DFT results

SnB<sub>2</sub>TiS<sub>6</sub> [#148], -0.5% biaxial strain parallel to (0001) by HSE06 -> lattice constant a 5.950 Å, lattice constant c 19.75 Å, density 3.131 g/cm³, mean distance to the nearest neighbour 1.979 Å, shortest distance from S to its first shell of neighbours 1.810 Å, longest distance from S to its first shell of neighbours 1.810 Å
CaO [Pm-3m] by r2SCAN -> lattice constant a 2.903 Å, density 3.807 g/cm³, mean distance to the nearest neighbour 2.514 Å; vs measured: CaO (Fm-3m): density 3.32 g/cm³ (theoretical density)
V<sub>2</sub>NaO<sub>4</sub> [#15] by BEEF-vdW -> lattice constant a 11.853 Å, lattice constant b 5.811 Å, lattice constant c 5.078 Å, cell angle β 105.17 degrees
RhBr<sub>3</sub> (rhodium(III) bromide) [#12], pressurized to 2 GPa by HSE06+D3 -> lattice constant a 6.212 Å, lattice constant b 10.77 Å, lattice constant c 6.171 Å, density 5.811 g/cm³, mean distance to the nearest neighbour 2.458 Å, shortest distance from Rh to its first shell of neighbours 2.456 Å; vs measured: RhBr3 (C2/m): a = 6.27, b = 10.85, c = 6.35 Å (cell quoted from ICSD 28245, on the paper's own axes); RhBr3 (monoclinic, C2/m) at ambient pressure: density 5.56 g/cm³
AlGaB<sub>2</sub>N<sub>4</sub> [#160], pressurized to 20 GPa by r2SCAN -> lattice constant a 2.794 Å, lattice constant c 27.83 Å, density 4.616 g/cm³, mean distance to the nearest neighbour 1.633 Å, shortest distance from Ga to its first shell of neighbours 1.825 Å, longest distance from Ga to its first shell of neighbours 1.891 Å
RuZr5N5 [C2/m] by r2SCAN -> lattice constant a 10.07 Å, lattice constant b 4.617 Å, lattice constant c 6.418 Å, density 7.388 g/cm³, mean distance to the nearest neighbour 2.213 Å, β of the conventional cell 109.0 °
NiFe<sub>2</sub> [#164] by PBEsol -> lattice constant a 3.961 Å, lattice constant c 2.416 Å, density 8.617 g/cm³, mean distance to the nearest neighbour 2.405 Å, shortest distance from Fe to its first shell of neighbours 2.400 Å, longest distance from Fe to its first shell of neighbours 2.438 Å